Computed values

| Compound | Space group | System | Functional | Sommerfeld constant [mJ/(mol K²)] | experiment |
|---|---|---|---|---|---|
| RhCoAl2 | P4/mmm | - | PBEsol+DMFT | 4.900 | - |
| γ′-Ni3Al | - | ε_[001] = +2%, uniaxial | PBEsol+DMFT | 21.424 | unstrained Ni3Al (Pm-3m): Sommerfeld coefficient = 35.732 mJ/(mol K²) |
| ZrRu2Ge2 | I4/mmm | - | PBEsol+DMFT | 4.475 | - |
| infinite-layer SrCuO2 | P4/mmm | - | PBEsol+DMFT | 2.832 | - |
| YIr2P2 | - | (100) film, about 8 Å thick (on the ordered crystal's own axes), with Rh for the outermost Ir | PBEsol+DMFT | 5.550 | - |
| CsCl-type RhAl | - | - | PBEsol+DMFT | 1.180 | - |
| Ti2GaN | R-3m | - | PBEsol+DMFT | 5.160 | - |
| ZnV2Ga4 | I4/mmm | - | PBEsol+DMFT | 12.292 | - |
| RhNiCu2 | C2/m | (010) surface, 3.8 Å thick film | PBEsol+DMFT | 27.232 | - |
| ScRhPtIn | I-4m2 | - | PBEsol+DMFT | 2.776 | - |
| TiMn2Fe5 | I4/mmm | 5 GPa | PBEsol+DMFT | 58.920 | - |
| Mg2RuSn | P6_3/mmc | - | PBEsol+DMFT | 6.228 | - |
| Ti3TaMo8 | Immm | - | PBEsol+DMFT | 19.97 | - |
| cubic CaVO3 | - | - | PBEsol+DMFT | 7.030 | CaVO3 (Pnma): Sommerfeld coefficient = 9.25 mJ/(mol K²) (below 20 K, by heat-pulse calorimetry, on a polycrystal) |
| V2MoO6 | P4_2/mnm | - | PBEsol+DMFT | 27.297 | - |
| Ti2NiAs | P2_1/m | (010) surface, 5.4 Å thick film | PBEsol+DMFT | 19.052 | - |